Task: estimate the r²SCAN result for hole self-trapping in dimagnesium tricarbide [No. 12] (remark: no self-trapped carrier was found).
Answer: self-trapping energy EST 0.00 eV

Task: estimate the r²SCAN result for TlBe2(BO3)F2 [R32].
Answer: electronic contribution to the dielectric constant 2.67, lattice contribution to the permittivity ε_latt 7.21, n 1.63, birefringence magnitude 0.052, reflectivity below the band gap 0.058 and electronic polarizability 9.54 Å³ per formula unit

Task: estimate the r²SCAN result for ScRhIn5 [No. 123].
Answer: formation enthalpy -0.46 eV/atom

Task: estimate the r²SCAN result for Nb2MoO8 [No. 8].
Answer: volume 14.0 Å³ per atom

Q: What does r²SCAN give for Sr2Ag4AuZn3 [No. 115]?
A: The CIE L* is 91, the CIELAB a* (+ red, − green) is -1, the CIE 1976 b* coordinate is 1 and the chroma C* is 1.

Q: What does r2SCAN+rVV10 give for Ba3AuO [C2/m]?
A: The CIE L* is 71, the CIELAB a* (+ red, − green) is -5, the CIE 1976 b* coordinate is 20 and the chroma C* is 21.

Q: What does r²SCAN give for Zr6MnSb2 [No. 189]?
A: The partial DOS of Zr 4d states at EF per eV and Zr atom is 0.68, the partial DOS of Mn 3d states at EF per eV and Mn atom is 0.45, the partial DOS of Sb 5s states at EF per eV and Sb atom is 0.004 and the partial DOS of Sb 5p states at EF per eV and Sb atom is 0.060.

Task: estimate the r2SCAN+U result for NiSbO4 [No. 109].
Answer: K0 186 GPa

Task: estimate the r2SCAN+U result for quadruple perovskite YMn3Al4O12.
Answer: AFM–PM transition temperature TN 21 K, magnetic ordering temperature in the mean-field approximation 39 K, Weiss constant θ -55 K, energy span of the magnon dispersion 5.4 meV and max. magnon speed 1.5 km s⁻¹

Task: estimate the HSE06 with spin–orbit coupling result for holes in KZn(BH4)Cl2 [P21/m].
Answer: Seebeck coefficient α for a doping density of 1e+18/cm³ at 900 K 776 μV/K, Seebeck coefficient α for a doping density of 1e+19/cm³ at 900 K 577 μV/K, Seebeck coefficient α for a doping density of 1e+20/cm³ at 900 K 378 μV/K and Seebeck coefficient α for a doping density of 1e+21/cm³ at 900 K 177 μV/K

Q: What does r²SCAN give for La2B4O9 [No. 2]?
A: The me* at 4° from b is 10 m_0 and the me* at 19° from a is 39 m_0.

Task: estimate the r²SCAN result for CaAg4Al4 [No. 87].
Answer: volume 20.6 Å³ per atom

Q: What does MACE-MPA-0 (machine-learned potential) give for CuFeBr2I2 [No. 5]?
A: The K0 is 5 GPa.

Task: estimate the r²SCAN result for CdIr2F12 [No. 15].
Answer: first-neighbor distance r(Ir–F) 1.82 Å and first-neighbor distance r(Cd–F) 2.28 Å

Q: What does HSE give for Li3FeO4 [No. 13]?
A: The computed smallest direct gap is 2.73 eV.

Q: What does r²SCAN give for KIr2F11 [No. 140]?
A: The E_hull is 17 meV per atom, the atomisation energy per atom is 3.66 eV/atom, the mass density is 4.40 g cm⁻³ and the ΔEf with SOC is -1.917 eV/atom.

Q: What does GGA-PBEsol give for Y3SbSe2 [Immm] (on the lattice of Y3SbTe2)?
A: The lowest zone-center optical phonon frequency (negative if imaginary) is 61.80 cm^-1.

Task: estimate the DFT-LDA result for SnZnSSe [No. 156] (+2% biaxial strain in the (0001) plane).
Answer: computed minimum direct band gap 0.549 eV

Q: What does r²SCAN give for LaRhPdSn2 [No. 129]?
A: The K0 is 109 GPa.

Task: estimate the r²SCAN result for HfZrRh [Cmcm].
Answer: R at λ = 450 nm 53 %, R at λ = 550 nm 59 %, R at λ = 633 nm 56 % and R at λ = 650 nm 56 %

Q: What does r²SCAN give for CsCdP [No. 194]?
A: The harmonic average of the effective mass of holes over crystal directions is 0.138 m_0.

Q: What does MS1 give for Ca4HgSn2 [No. 166] (remark: doubtful: it includes the strain energy of another functional's geometry)?
A: The formation enthalpy is -0.67 eV/atom.

Q: What does r2SCAN+U+rVV10 give for KMnFeCl6 [P312]?
A: The electron effective mass is 27.00 m_0.

Task: estimate the r²SCAN result for Ni2IrSe4 [Imma].
Answer: net spin magnetisation including spin-orbit coupling 0.07 μB per formula unit

Task: estimate the r2SCAN+rVV10 shifted to the HSE06 gap result for C15H13N3OS2 [P-1].
Answer: static refractive index n(0) 1.84, electronic contribution to the dielectric constant 3.40, n(589 nm) 1.91, long-wavelength birefringence 0.407, birefringence at a wavelength of 589 nm 0.472 and νd 17

Q: What does r2SCAN with HSE06 band edges give for F substituting for O in baddeleyite (zirconium(IV) oxide) (site 4e at 0.43 0.17 0.66) (remark: further charges may be stable)?
A: The (+/0) charge transition level above the VBM is 4.80 eV and the (+/0) charge transition level below the CBM is 0.41 eV.

Q: What does rVV10 give for SrPb2O2Br2 [No. 12] (remark: without LO-TO splitting)?
A: The highest Γ-point phonon frequency is 400 cm^-1.

Measurements on CoSe (P63/mmc) find a volume of 15.12 Å³/atom (diffraction).
Task: estimate the r2SCAN, at 300 K with vibrations result for cobalt monoselenide [No. 216].
Answer: r2SCAN volume at room temperature including vibrational effects 21.19 Å³ per atom

Q: What does r2SCAN+rVV10 give for Sr2PdSb3 [Pmm2]?
A: The ε″ (interband, 0.5 eV) is 18, the ε″ (interband, 0.75 eV) is 18, the ε″ (interband, 1 eV) is 21, the ε″ (interband, 1.25 eV) is 24, the ε″ (interband, 1.5 eV) is 23 and the ε″ (interband, 2 eV) is 19.

Task: estimate the r²SCAN result for YbMn4Al8 [No. 139].
Answer: maximum spin moment within an atomic sphere 2.78 Bohr magnetons and ΔE (lowest non-altermagnetic order minus lowest altermagnetic order) -62 meV per magnetic atom

Q: What does PET-MAD-S 1.6 (machine-learned potential) give for Nb2SiC [P63/mmc]?
A: The volume is 13.9 Å³ per atom.

Task: estimate the r2SCAN with HSE06 band edges result for P on Ge's site in BaGe2 [Pnma] (site 4c at 0.2 0.25 0.46, in the growth that favours it most) (remark: further charges may be stable).
Answer: defect formation energy at mid-gap 0.39 eV